DFT results

compound & symmetry & case & functional & volume [Å³/atom] & expt. \\
\hline
HP-Bi2O3 & P31c & - & PBE & 17 & Bi2O3 (P-421c): volume 16.91 Å³/atom (diffraction) \\
MgCrB$_4$ & P6/mmm & - & r²SCAN & 9 & - \\
YNiSb & F$\bar{4}$3m & at 3 GPa & PET-OMat-S (machine-learned potential) & 21 & YNiSb (F-43m) at ambient pressure: volume 20.96 Å³/atom (diffraction) \\
CsCd2As2 & I4/mmm & - & PBEsol & 28 & - \\
rock-salt TaC & Fm-3m & at 6 GPa & PET-OMAD-S (machine-learned potential) & 11 & TaC (Fm-3m) at ambient pressure: volume 11.04 Å³/atom (diffraction) \\
LiMnBO$_3$ & P$\bar{1}$ & - & r²SCAN+U & 10 & LiMnBO3 (P-6): volume 10.11 Å³/atom (diffraction) \\
PdPtSi & P$\bar{6}$2m & - & PBEsol & 14 & - \\
LiLaCdSb$_2$ & P3m1 & - & r²SCAN & 29 & - \\
K$_2$NaScCl$_6$ & Fm$\bar{3}$m & - & r²SCAN+rVV10 & 27 & - \\
Sc$_2$ZrN$_3$ & P4/nmm & - & r²SCAN & 12 & - \\
O'3-NaNiO$_2$ & - & - & PBE & 10 & volume 9.98 Å³/atom (diffraction) \\
Na2HfWO6 & R-3 & - & HSE06 & 12 & - \\
CdAlS$_2$Cl & P2/m & - & SevenNet-l3i5 (machine-learned potential) & 24 & - \\
Zr$_2$Cu & P6$_3$/mmc & - & r²SCAN & 19 & Zr2Cu (I4/mmm): volume 19.33 Å³/atom (diffraction) \\
BaB$_2$C$_2$ & P4/mbm & - & r²SCAN & 13 & - \\
TaP & I4$_1$md & -0.8% uniaxial strain along [100] & rSCAN & 16 & - \\
full-Heusler TiNi$_2$Sn & - & - & MS2 & 14 & volume 14.11 Å³/atom (diffraction) \\
wurtzite GaN & P6$_3$mc & at 12 GPa & AM05 & 11 & GaN (P63mc) at ambient pressure: volume 11.52 Å³/atom (diffraction) \\
GaBP$_2$ & P$\bar{4}$m2 & - & optB88-vdW & 16 & - \\
Al & Fm$\bar{3}$m & -1% uniaxial strain along [110] & MEAM (force field) & 16 & unstrained Al (Fm-3m): volume 16.41 Å³/atom (diffraction) \\
SrErMg2 & P4/mmm & - & r²SCAN & 31 & - \\
AlBAs2 & R3m & - & PET-OMAD-S (machine-learned potential) & 18 & - \\
TaRu3C & Pm-3m & - & PBE & 13 & - \\
Li$_2$BaAs$_2$ & I4/mmm & - & r²SCAN+rVV10 & 22 & - \\